Within PET-OMat-S (machine-learned potential), tetragonal Hf2InW (P4/mmm) is found to have a lowest optical phonon frequency at Γ (imaginary shown as negative) of 90.58 cm-1. trigonal F6GaMnRb (P312) was studied in r²SCAN+U, where its magnetic moment per atom equals 0.56 μ_B/atom. Within r2SCAN, a (021)-oriented surface of novgorodovaite (Ca2(C2O4)Cl2·2H2O) (terminated by O2Cl over C) is found to have a surface formation energy of 0.32 J/m2. Within r2SCAN, hexagonal AuIrPtZn3Zr3 (P-6) is found to have a resistivity–mean free path product along the worst axis of 31.0 ×10⁻¹⁶ Ω m². Within r²SCAN with spin–orbit coupling, triclinic C11H16Cl2N2OPdS (P-1) is found to have a SOC-corrected r2SCAN band gap of 2.33 eV. Within r2SCAN, tetragonal Ag8Pd4Sr (I4/mmm) is found to have an average Bader charge of Sr of 1.46 e, an average Bader charge of Pd of -0.33 e and an average Bader charge of Ag of -0.02 e. Within r²SCAN+U, monoclinic AuCrO8S2 (C2/m) is found to have a mean atomic spin moment of chromium including its induced spin density of 3 μB. marokite-type Mn3O4 was studied in r²SCAN+U, where its closest Mn–O contact distance equals 1.93 Å. cubic MnO4S (F-43m) was studied in r²SCAN+U, where its η_Q(O) equals 0.00, its magnitude of the O quadrupole coupling constant equals 9.32 MHz and its highest-frequency O NQR line equals 2.80 MHz. Within r²SCAN with spin–orbit coupling, hole carriers in monoclinic Se2Te (P21) (remark: The undoped crystal's own electrons and holes change the coefficient by 10 μV/K or more up to 10¹⁸ per cm³ at 900 K, and the second set's often at heavier doping and lower temperature too. Those values hang on the gap, and on giving electrons and holes the same relaxation time. r2SCAN usually makes a gap too narrow. HSE06 gives these bands a gap of 1.25 eV) is found to have a Seebeck coefficient at 600 K and a carrier concentration of 1e+18 cm⁻³ of 589 μV K⁻¹, a Seebeck coefficient at 600 K and a carrier concentration of 1e+19 cm⁻³ of 393 μV K⁻¹, a Seebeck coefficient at 600 K and a carrier concentration of 1e+20 cm⁻³ of 208 μV K⁻¹ and a Seebeck coefficient at 600 K and a carrier concentration of 1e+21 cm⁻³ of 63 μV K⁻¹. Within r2SCAN, trigonal Al2CHf4N (P-3m1) is found to have a 2p orbital population per N atom (occupied states) of 4.0 and an occupied N 2p band center relative to the Fermi level of -5.74 eV. Within r²SCAN+U shifted to the HSE06 gap, rhombohedral H4K2Mn3O12P4 (R-3m) is found to have an ordinary index n_o at 589 nm (E ⊥ c) of 1.68 and a refractive index along the c axis at 589 nm of 1.67. Within r²SCAN+rVV10, Cmcm MgTi2O5(001) on Pnma MoO3(100) is found to have a work of separation of 0.308 J/m2, a shortest film–substrate distance of 2.16 Å and an interface dipole of -0.935 eV. Within HSE03+SOC, monoclinic Pb7S5Se2 (C2/m) is found to have a calculated band gap of 0.20 eV. cubic EuHg (Pm-3m) was studied in PBEsol, where its electronic density of states near the Fermi level (within about 0.4 eV) equals 3.068 states/eV per atom, its spin polarization near the Fermi level equals 81.25 %, its shear modulus (VRH average) equals 23.16 GPa, its Young's modulus (Voigt–Reuss–Hill average) equals 59.28 GPa, its maximum spin magnetic moment on a single atom equals 6.839 μB and its Poisson's ratio (Voigt–Reuss–Hill average) equals 0.280. Within r²SCAN+rVV10, Mn2NbSe6 (C2/m) is found to have an average vibrational frequency of the manganese atoms of 199 cm-1, an average vibrational frequency of the niobium atoms of 114 cm-1 and an average vibrational frequency of the selenium atoms of 140 cm-1. Within HSE06, orthorhombic Cr3Cu2S8Ta (Pmma) is found to have a calculated band gap of 0.00 eV. Mg2Pd3As2 (C2/m) was studied in r2SCAN, where its absorption cross section per particle volume (C_abs/V) for a small sphere immersed in water, 400 to 700 nm equals 19 μm²/μm³ and its absorption cross section per particle volume (C_abs/V) for a small sphere immersed in water, 700 to 1350 nm equals 6.7 μm²/μm³. Within LDA, tetragonal Ag3Y2 (I4/mmm) is found to have an E_form of -0.33 eV per atom. Within r2SCAN, Na on Zn's site next to Na on Zn's site in wurtzite ZnO (P63mc) (remark: a level of Na_Zn may be missing) is found to have an association energy (Na_Zn⁻¹ + Na_Zn⁻¹ → (Na_Zn-Na_Zn)⁻², positive = bound) of -0.54 eV. monoclinic Co3O6Y (C2/m) was studied in r²SCAN+U and r²SCAN, where its wavenumber of the most intense Raman band equals 530 cm-1, its strongest Raman peak area as % of total spectral area equals 23, its scattering efficiency of the strongest Raman line equals 210 ×10⁻⁹ per cm per sr, its Raman scattering efficiency dS/dΩ summed over all modes equals 890 ×10⁻⁹ per cm per sr and its average electronic dielectric constant equals 5.30. cubic CrSbTe (P213) was studied in HSE06, where its calculated smallest valence-to-conduction band separation at the same k-point equals 0.97 eV and its calculated fundamental gap including spin–orbit effects equals 0.73 eV. Within r2SCAN, tetragonal AcHgLa2 (P4/mmm) is found to have a density of states at the Fermi level with spin-orbit coupling of 1.25 per eV per atom. Within r2SCAN, Au (Fm-3m) is found to have a bulk modulus B_0 of 154 GPa. In experiments on it, the bulk modulus is 173.5 GPa (single crystal, from literature single-crystal elastic constants). Within HSE06 with spin–orbit coupling, hole carriers in scheelite-type AgIO4 is found to have a (PF/τ)_max (300 K) of 13 ×10¹⁰ W/(m K² s), a (PF/τ)_max (600 K) of 14 ×10¹⁰ W/(m K² s) and a (PF/τ)_max (900 K) of 12 ×10¹⁰ W/(m K² s). SrPd2Al5 (Immm) was studied in r2SCAN, where its strontium electric field gradient (V_zz) equals 6.45 ×10²¹ V/m², its η_Q(Sr) equals 0.13, its magnitude of the Sr quadrupole coupling constant equals 47.5 MHz, its highest-frequency Sr NQR line equals 7.91 MHz, its palladium electric field gradient (V_zz) equals -0.79 ×10²¹ V/m² and its η_Q(Pd) equals 0.51. orthorhombic GaTe6Y3 (Cmc21) was studied in r²SCAN with spin–orbit coupling, where its valence-band spin-splitting energy equals 0.00 meV and its conduction-band spin splitting Δ_c equals 4 meV. trigonal P7Rh12Zr2 (P-3) was studied in r2SCAN, where its closest Rh–P contact distance equals 2.26 Å and its closest Zr–Rh contact distance equals 2.94 Å. monoclinic C14H24N2NiO15P4 (C2/c) (biaxially strained by +2% in the (001) plane) was studied in r²SCAN+rVV10, where its distance from nitrogen to the furthest atom in its first coordination sphere equals 1.349 Å. tetragonal Ge2Ni2Sr (I4/mmm) was studied in r2SCAN, where its ħω_p,a equals 5.4 eV and its plasma energy along the c axis equals 4.7 eV. Within HSEsol, monoclinic As4S3Se2 (C2/c) is found to have a calculated smallest valence-to-conduction band gap at the same k-point of 1.500 eV and a median optical transition energy of 4.627 eV. olivine Co2O4Si was studied in r²SCAN+U, where its energy above the ground-state hull equals 0.0 meV per atom and its ρ_calc equals 4.70 g/cm^3. In experiments on Co2O4Si (Pnma), the density is 4.716 g/cm³ (olivine, X-ray).